DFT results

PBE run on BiCl6NaRb2 (P4/mmm), (001) plane strained biaxially by +1% finished: computed lowest direct band-gap energy E_dir = 1.601 eV
r²SCANh run on BaCa2N2 (P-3m1) finished: cell volume per atom = 19.9 Å^3/atom
r²SCAN run on Ag3O2Rb (Cmme) finished: volumetric mass density = 5.17 g/cm³, formation energy with respect to competing phases = 48 meV/atom, cohesive energy (E_coh) = 2.97 eV per atom
DD-r²SCANH with spin-orbit coupling run on HgAl2S4 (Fd-3m) finished: DD-r2SCANH minimum direct gap minus fundamental gap = 0.00 eV
r²SCAN run on CaCl2 (P42/mnm) finished: harmonic mean of the directional hole effective masses = 2.137 m_e, melting temperature = 989.2 K; vs observed: melting point = 1045 K (quoted from Patnaik)
PBEsol run on HfN2Nb (P-6m2), in the unit cell of HfWN2 (remark: doubtful) finished: ρ(300 K) = 24.9 μΩ cm
MACE-MPA-0+D3(BJ) (machine-learned potential) run on In3GaSe3S (P3m1) finished: B_0 = 34 GPa
LDA run on Mo3S5Se3Ta (P3m1) finished: computed energy gap between occupied and unoccupied states = 0.000 eV
rev-vdW-DF2 run on O2S (Aea2) finished: cell volume per atom = 17.8 Å^3/atom; vs observed: volume = 18.45 Å³/atom (143 K, diffraction)
r²SCAN+rVV10 run on Br6Ga2ILi (C2) finished: formation enthalpy = -1.02 eV per atom
PBE run on Ge2HfNb (P4/mmm) finished: cell volume per atom = 19.2 Å^3/atom
PBEsol run on C2NbTa2V (P3m1) finished: volumetric mass density = 11.32 g/cm³, average nearest-neighbor distance ⟨d_NN⟩ = 2.130 Å, a = 3.054 Å, unit-cell edge length c = 9.625 Å, average of the 3 shortest interatomic distances from the Nb site = 2.175 Å
PBEsol run on Al10CuLiO16 (P2/m) finished: formation enthalpy = -2.84 eV per atom
r²SCAN run on BaHPd (Cmcm), (111) face finished: work function Φ = 2.28 eV
WC run on Al3InP4 (P-43m) finished: computed lowest direct band-gap energy E_dir = 1.633 eV
r²SCAN run on N4Nb3 (Pm-3m) finished: transparency bandwidth above the lowest plasmon energy = 0.00 eV, bandwidth of hyperbolic dispersion = 0.00 eV, CIELAB chroma C*_ab = 17, CIE 1976 lightness (L*) = 78, CIE a* = -15, CIE b* = 8
r²SCAN run on CN2Zn (I-42d) finished: cell volume per atom = 13.1 Å^3/atom; vs observed: volume = 13.16 Å³/atom (293 K, diffraction)
PBEsol run on AgGa2Ti (P4/mmm) finished: mean ρ_0 × λ over crystal directions = 13.80 10⁻¹⁶ Ω m², basal-plane resistivity scaling figure of merit (ρ_0λ) = 17.32 10⁻¹⁶ Ω m², ρλ figure of merit for c-axis transport = 9.805 10⁻¹⁶ Ω m², Hill-averaged Poisson ratio = 0.298, polycrystalline longitudinal sound velocity = 4.985 km s⁻¹, polycrystalline shear wave velocity = 2.672 km s⁻¹
RPBE run on Cu, (001) plane strained biaxially by -1.6% finished: cell volume per atom = 12.3 Å^3/atom; vs observed: unstrained Cu (Fm-3m): volume = 11.49 Å³/atom (180 K, diffraction)
r²SCAN+U run on Cs2RbCrO4 (P21) finished: cell volume per atom = 21.9 Å^3/atom
GLLB-SC run on cubic perovskite F3KZn, external pressure of 3 GPa finished: computed VBM–CBM gap = 7.12 eV
PBE+U run on Sr3AgVO6 (R-3c) finished: max. atomic spin moment m_s = 0.000 μ_B
VASP (PBEsol with hybrid band edges) run on 10% WSe2-alloyed WS2:Nb (N_Nb = 10^20.6 cm⁻³, T_growth = 1000 °C, anion share = 0.75) finished: log₁₀ of the free-hole density n_h in cm⁻³ = 20.60, acceptor binding energy = 0.182 eV, solute supersaturation Δμ = 0.113 eV
PBE run on anti-rutile NTi2, (001) face, 7.6-Å-thick slab finished: work function Φ = 3.17 eV
r²SCAN run on ClLi3S (P6_3mc) finished: volumetric mass density = 1.65 g/cm³, formation energy with respect to competing phases = 35 meV/atom, cohesive energy (E_coh) = 3.50 eV per atom
r²SCAN run on CdIr4Y (F-43m) finished: volumetric mass density = 15.50 g/cm³, cohesive energy (E_coh) = 6.03 eV per atom, density of states at the Fermi energy = 1.00 per eV per atom
VASP (PBEsol with hybrid band edges) run on CuI, doped with 10^17 cm⁻³ Se, grown at 200 °C with anion share 0.77 finished: log₁₀ of the free-hole density n_h in cm⁻³ = 18.66, compensating charge density (log10 of the value in cm⁻³) = 16.87, solute supersaturation Δμ = 0.0748 eV
WC run on AlCu2Pt (Fm-3m), in the unit cell of ZrCu2Al finished: electronic density of states near the Fermi level (within about 0.2 eV) = 0.354 states/eV per atom, mean carrier speed at the Fermi energy = 9.669 10⁵ m/s
r²SCAN+U run on Cl6CoRb2 (Fm-3m) finished: cell volume per atom = 26.4 Å^3/atom
PET-OMAD-S (machine-learned potential) run on In (Fm-3m) finished: cell volume per atom = 25.6 Å^3/atom; vs observed: In (I4/mmm): volume = 26.02 Å³/atom (diffraction)
r²SCAN run on AuBiZr6 (Pm-3) finished: formation enthalpy = -0.33 eV per atom
PBEsol run on LiBSiO4 (I-4), at 10 GPa finished: lowest ω_opt(Γ) (< 0 if imaginary) = 277.7 cm⁻¹, directionally averaged lattice thermal conductivity κ_L at room temperature = 35.66 W/mK, κ_ph(300 K) perpendicular to the c axis = 35.44 W/mK, c-axis phonon thermal conductivity κ_ph at room temperature = 36.10 W/mK, directionally averaged lattice thermal conductivity at room temperature without isotope scattering = 36.36 W/mK